Simulation summary

## orpiment (As2S3) in P21/c
HSE06 results
calculated least direct gap: 3.23 eV
experiment: As2S3 (phase not stated): smallest direct gap 2.9 eV (single crystal, optical absorption and reflectivity)

## Ta2Ru3Si2 in R3m
HSE06 results
calculated least direct gap: 1.69 eV
calculated band gap with spin-orbit coupling: 0.86 eV
calculated least direct gap with spin-orbit coupling: 1.57 eV

## LiTaIrGa in F-43m
HSE06 results
calculated least direct gap: 2.09 eV
calculated band gap with spin-orbit coupling: 1.39 eV
calculated least direct gap with spin-orbit coupling: 1.99 eV

## orthorhombic zinc silicate in Pbca
HSE06 results
calculated least direct gap: 4.65 eV
experiment: Zn2SiO4 (willemite, R-3): band gap 5.4 eV

## orthorhombic RbAuPuS3 in Cmcm
HSE06 results
calculated least direct gap: 1.43 eV

## triclinic C9H10N2O4 in P-1
HSE06 results
calculated least direct gap: 2.99 eV
calculated band gap with spin-orbit coupling: 2.99 eV

## triclinic C15H12Ag2N4O6S in P-1
HSE06 results
calculated least direct gap: 3.51 eV
calculated band gap with spin-orbit coupling: 3.46 eV

## cubic Sr2GaOsO6 in Fm-3m
HSE06 results
calculated least direct gap: 2.40 eV

## monoclinic tin thiohypodiphosphate in Pc, at the r2SCAN geometry
QSGW results
calculated least direct gap: 3.75 eV

## monoclinic CsTiO(NO3)3 in P21
r2SCAN results
calculated least direct gap: 2.83 eV
calculated band gap with spin-orbit coupling: 2.83 eV

## tetragonal Tl2PbTa2O7 in I4/mmm
HSE06 results
calculated least direct gap: 3.59 eV
calculated band gap with spin-orbit coupling: 2.99 eV
calculated least direct gap with spin-orbit coupling: 3.36 eV

## monoclinic Bi6Po2Te4Se3 in C2/m
r²SCAN+D4 results
calculated least direct gap: 0.45 eV

## monoclinic GeTaF7 in P21/m
HSE06 results
calculated least direct gap: 5.91 eV
calculated band gap with spin-orbit coupling: 5.80 eV
calculated least direct gap with spin-orbit coupling: 5.85 eV

## La5Pd2O12 in C2/m
HSE06 results
calculated least direct gap: 0.37 eV

## tetragonal LiEuPS4 in I41/acd
r2SCAN results
calculated least direct gap: 0.65 eV

## rhombohedral Cs3Y3HfS8 in R-3m
HSE06 results
calculated least direct gap: 2.80 eV
calculated band gap with spin-orbit coupling: 2.75 eV
calculated least direct gap with spin-orbit coupling: 2.75 eV

## monoclinic PbBr3 in C2/m
HSE06 results
calculated least direct gap: 2.67 eV
calculated band gap with spin-orbit coupling: 2.48 eV
calculated least direct gap with spin-orbit coupling: 2.56 eV

## Cs2KPaS4 in P2/m
HSE06 results
calculated least direct gap: 2.92 eV
calculated band gap with spin-orbit coupling: 2.52 eV
calculated least direct gap with spin-orbit coupling: 2.72 eV

## RbGdMgTe3 in Cmcm
HSE06 results
calculated least direct gap: 2.47 eV
calculated band gap with spin-orbit coupling: 2.03 eV

## orthorhombic copper tantalum sulfide in Pmn21
HSE06 results
calculated least direct gap: 1.92 eV
calculated band gap with spin-orbit coupling: 1.79 eV
calculated least direct gap with spin-orbit coupling: 1.87 eV
experiment: Cu3TaS4 (P-43m): optical gap 2.7 eV (at an unstated temperature, by optical absorption)